Calculated properties

## Rh3Pt3Au2Zn4 in I4/mmm, -2.4% uniaxial strain along [001], other dimensions held
r²SCAN results
D(E) averaged from about 0.4 eV below to about 0.4 eV above E$_{F}$: 0.618 states/eV per atom
energy relative to the unstrained structure: 6.167 meV per atom
uniaxial tensile stress (negative in compression): -5.829 GPa

## Al$_{5}$NbRu$_{6}$ in Immm
r²SCAN results
EFG V$_{zz}$ (Nb): -0.60 ×10²¹ V/m²
(V$_{xx}$ − V$_{yy}$)/V$_{zz}$ at the Nb site: 0.01
magnitude of the Nb quadrupole coupling constant: 4.63 MHz
position of the highest-frequency peak in the niobium NQR spectrum: 0.771 MHz

## Mo$_{3}$VW in Cmcm
r²SCAN results
optical reflectivity R at 450 nm: 59 %
optical reflectivity R at 550 nm: 57 %
optical reflectivity R at 633 nm: 60 %
optical reflectivity R at 650 nm: 60 %

## Ra5Ta4O15 in P-3m1
Boltzmann equation in r2SCAN results
Wigner coherence term as a fraction of the total lattice thermal conductivity at 300 K (r2SCAN, Boltzmann transport): 14.00 %
ratio of largest to smallest principal lattice thermal conductivity at 300 K from the phonon Boltzmann equation at the r²SCAN level: 1.39
smallest principal value of the lattice thermal conductivity tensor at 300 K calculated with the r²SCAN functional: 2.22 W/(m K)
mean fractional phonon linewidth at T = 300 K from r²SCAN Boltzmann transport calculations: 2.15 %
isotropic average of the lattice thermal conductivity tensor at 300 K (Boltzmann transport, r2SCAN meta-GGA): 2.79 W/(m K)

## CoFePdPt in I$\bar{4}$m2
r²SCAN results
magnetic moment at the Fe site: 3.37 μB
magnetic moment at the Co site: 2.13 μB
magnetic moment at the Pd site: 0.37 μB
magnetic moment at the Pt site: 0.44 μB

## BeMgO$_{4}$Zn$_{2}$ in I$\bar{4}$2m, (110) surface, terminated by MgBeO$_{2}$ over O, from the bulk band edges
HSE results
surface ionization potential (IP): 6.82 eV

## Cl$_{4}$Cu$_{7}$S$_{3}$ in R3
r²SCAN results
shear modulus of elasticity: 16 GPa
Young's modulus: 43 GPa

## GaS in R3m, biaxial ε$_{∥}$ = +3%, (0001) plane
r2SCAN0 results
calculated smallest valence-to-conduction band gap at the same k-point: 2.874 eV
experiment: unstrained GaS (P63/mmc): smallest direct gap = 3.05 eV

## CrFe$_{4}$V in F$\bar{4}$3m
PET-OMat-S (machine-learned potential) results
lowest zone-center optical phonon frequency (negative if imaginary): 82.55 1/cm

## Mg$_{2}$N$_{2}$Sr in C2/m
r²SCAN results
atomic volume: 14.4 Å³ per atom

## TlAg2RhO4 in P-31m, temperature: 300, grain: 50, mass of: Tl, mass: 114.8
Boltzmann equation in r2SCAN, with Tl's mass set to 114.8 results
direction-averaged κ$_{L}$ (50 nm grains, 300 K, r²SCAN phonon BTE, one element's mass changed): 4.37 W/(m K)

## NiO$_{12}$Pu$_{3}$Tl$_{2}$ in C2/m
r²SCAN results
energy above the convex hull: 130 meV per atom
E$_{coh}$ per atom: 4.96 eV per atom
crystal density: 7.69 g/cm3
formation energy per atom including spin-orbit coupling: -2.101 eV per atom

## tetragonal molybdenum dioxide (100) on top of cubic zinc sulfide (110)
r2SCAN+rVV10 results
shortest interfacial contact distance: 2.99 angstrom
interface dipole Δ: 0.0344 eV

## CoSiY$_{2}$ in Amm2
r²SCAN results
magnetic moment at the Co site: 1.51 μB

## F$_{5}$RbRu in C2/c
r²SCAN results
magnetic moment: 0.00 μB per atom

## Cd$_{2}$Mn$_{3}$O$_{8}$ in C2/m
r2SCAN+U results
energy above the convex hull: 0.0 meV per atom
crystal density: 5.86 g/cm3

## MoO$_{2}$Sn in C2/m, (001) surface, terminated by Sn over O
r2SCAN+rVV10 results
vacuum work function: 3.82 eV

## LiIO3 in P63, +1% uniaxial strain along [0001]
r²SCAN results
calculated smallest valence-to-conduction band gap at the same k-point: 3.922 eV

## hexagonal molybdenum ditelluride (0001) on top of strontium carbonate (001)
r2SCAN+rVV10 results
work of interfacial separation: 0.307 J/m^2
shortest interfacial contact distance: 3.31 angstrom
interface dipole Δ: 0.450 eV

## S$_{6}$SeTeZn$_{8}$ in Pm
Stillinger-Weber (force field) results
lowest zone-center optical phonon frequency (negative if imaginary): 82.74 1/cm

## AlIn$_{2}$P$_{3}$ in I$\bar{4}$m2
r²SCAN results
remark: signs depend on the cell's orientation
piezoelectric modulus d$_{15}$: 0.2 pC/N
piezoelectric modulus d$_{31}$: 0.3 pC/N

## Li$_{6}$Na$_{2}$O$_{6}$Pt in R$\bar{3}$
r²SCAN results
shortest Li–O bond length: 1.90 angstrom
shortest Pt–O bond length: 2.09 angstrom
shortest Na–O bond length: 2.30 angstrom

## As$_{4}$Ca$_{3}$Ga$_{2}$ in C2/c
r²SCAN results
density of states effective mass for electrons: 0.70 m0
electron effective density of states (Nc) at 300 K: 1.5e+19 per cm³
gap to the next-higher conduction band: 0.13 eV
m$_{h}$*: 0.29 m0
m$_{dh}$*: 0.32 m0
effective valence band density of states (300 K): 4.5e+18 per cm³

## Br$_{6}$InK$_{2}$Tl$_{3}$ in C2/m
r2SCAN+rVV10 shifted to the HSE06 gap results
refractive index at 589 nm nearly normal to the bc plane: 2.15
n$_{b}$(589 nm): 2.16
refractive index at 589 nm at 3° to the c axis: 2.17

## BiSbSn$_{2}$ in R$\bar{3}$m
r2SCAN+rVV10 results
interband imaginary permittivity ε″ at 0.5 eV: 17
interband imaginary permittivity ε″ at 0.75 eV: 58
interband imaginary permittivity ε″ at 1 eV: 106
interband imaginary permittivity ε″ at 1.25 eV: 59
interband imaginary permittivity ε″ at 1.5 eV: 39
interband imaginary permittivity ε″ at 2 eV: 15

## Fm-3m NaCl(110) on P21/c LaTaO4(100)
r2SCAN+rVV10 results
work of interfacial separation: 0.832 J/m^2
shortest interfacial contact distance: 2.33 angstrom
interface dipole Δ: 0.319 eV

## beta-NOTa
r2SCAN+rVV10 results
highest Γ-point phonon frequency without LO–TO splitting: 852 1/cm
Raman efficiency of the most intense line between 120 and 400 cm⁻¹: 662.7 10⁻⁹ per cm and steradian
fraction of the full spectrum's integrated Raman intensity due to the strongest line from 120 to 400 cm⁻¹: 16 %
total Raman efficiency S$_{tot}$ in the 120–400 cm⁻¹ window without LO lines: 1748.6 10⁻⁹ per cm and steradian
experiment: highest zone-centre phonon = 835 cm⁻¹ (powder, Raman at ambient conditions)

## N$_{8}$O$_{6}$P$_{6}$Sr$_{3}$ in P$\bar{3}$, silicon substituting for nitrogen, Wyckoff site 6g, x = 0.03, y = 0.33, z = 0.39
r2SCAN with HSE06 band edges results
N$_{unpaired}$ (q = +3): 0.00
N$_{unpaired}$ (q = +2): 1
N$_{unpaired}$ (q = +1): 0.00
N$_{unpaired}$ (q = 0): 1
N$_{unpaired}$ (q = -1): 0.00

## S$_{2}$Se$_{2}$TeZn$_{5}$ in P$\bar{1}$
HSE results
remark: doubtful: it includes the strain energy of another functional's geometry
formation energy per atom: -0.52 eV per atom

## MgY$_{2}$ in I4/mmm, biaxial ε$_{∥}$ = +2.25%, (100) plane
GGA-PBEsol results
D(E) averaged from about 0.2 eV below to about 0.2 eV above E$_{F}$: 1.541 states/eV per atom
average electron speed at the Fermi level: 1.966 10⁵ m/s
energy relative to the unstrained structure: 5.970 meV per atom
half-trace of the in-plane stress tensor (compression negative): 1.331 GPa

## Mo$_{5}$Ti$_{2}$ in R$\bar{3}$m
r²SCAN results
shear modulus of elasticity: 73.5 GPa
Young's modulus: 198 GPa
Poisson's ratio: 0.35
crystal density: 8.74 g/cm3
inverse volume compressibility: 220 GPa
elastic anisotropy (universal index): 0.78

## C$_{6}$H$_{8}$NNaO$_{5}$ in Ima2
r2SCAN+rVV10 results
energy separation ΔE to the next valence band: 0.18 eV